Computed values

[HSE] tetragonal Hg2GeSe4 (I-4): calculated minimum direct band gap = 1.24 eV; vs measured: band gap 1.17 eV (low-temperature tetragonal)
[HSE] 6H-cesium cadmium trichloride: calculated minimum direct band gap = 4.01 eV; vs measured: optical gap 4.75 eV (optical absorption)
[HSE] cubic K2NaBF6 (Fm-3m): calculated minimum direct band gap = 9.20 eV, calculated density = 3.10 g/cm^3
[r²SCAN+U] Li4Fe3F12 (C2): calculated minimum direct band gap = 3.03 eV
[r²SCAN] monoclinic barium tin hydride BaSnH (P21/m): calculated minimum direct band gap = 0.23 eV
[r²SCAN] CaCdSn (F-43m): calculated minimum direct band gap = 0.91 eV
[HSE] BiCl3 (P21/m): calculated minimum direct band gap = 4.08 eV
[HSE] monoclinic CsLaP4O12 (P21): calculated minimum direct band gap = 7.18 eV
[HSE] β-strontium imide: calculated minimum direct band gap = 3.04 eV
[r²SCAN+U] tetragonal thallium vanadium fluoride TlVF4 (P4/mbm): calculated minimum direct band gap = 1.65 eV
[HSE] LuCuS2 (Pnma): calculated minimum direct band gap = 2.75 eV
[HSE06+D3] monoclinic UTeO6 (P21/c): calculated minimum direct band gap = 3.46 eV, calculated density = 6.82 g/cm^3, E_compound − E_competing phases = 36 meV atom⁻¹
[HSE] RaMg2Bi2 (P-3m1): calculated minimum direct band gap = 0.85 eV
[HSE] cubic thallium vanadium selenide Tl3VSe4 (I-43m): calculated minimum direct band gap = 2.30 eV
[HSE] CsCu2As (Fd-3m): calculated minimum direct band gap = 2.26 eV
[r²SCAN] trigonal potassium barium oxide K2BaO2 (P-3m1): calculated minimum direct band gap = 3.11 eV
[HSE] BiBO3 (R-3c): calculated minimum direct band gap = 4.44 eV
[HSE] monoclinic Si2O3(SO4) (C2): calculated minimum direct band gap = 7.56 eV, calculated density = 2.22 g/cm^3, E_compound − E_competing phases = -22 meV atom⁻¹
[HSE] ullmannite-type BiIrS: calculated minimum direct band gap = 1.77 eV
[GGA-PBE] Se (P-3m1): calculated minimum direct band gap = 0.74 eV; vs measured: Se (P3221): smallest direct gap 1.95 eV (at an unstated temperature)
[HSE] rhombohedral sodium silver palladium bromide NaAgPdBr6 (R3): calculated minimum direct band gap = 1.59 eV
[HSE] Pb2MgMoO6 (R3): calculated minimum direct band gap = 3.18 eV
[HSE] rhombohedral cesium lanthanum sulfide CsLaS2 (R-3m): calculated minimum direct band gap = 3.57 eV
[HSE] orthorhombic KLa2CuSeS3 (Cmcm): calculated minimum direct band gap = 2.22 eV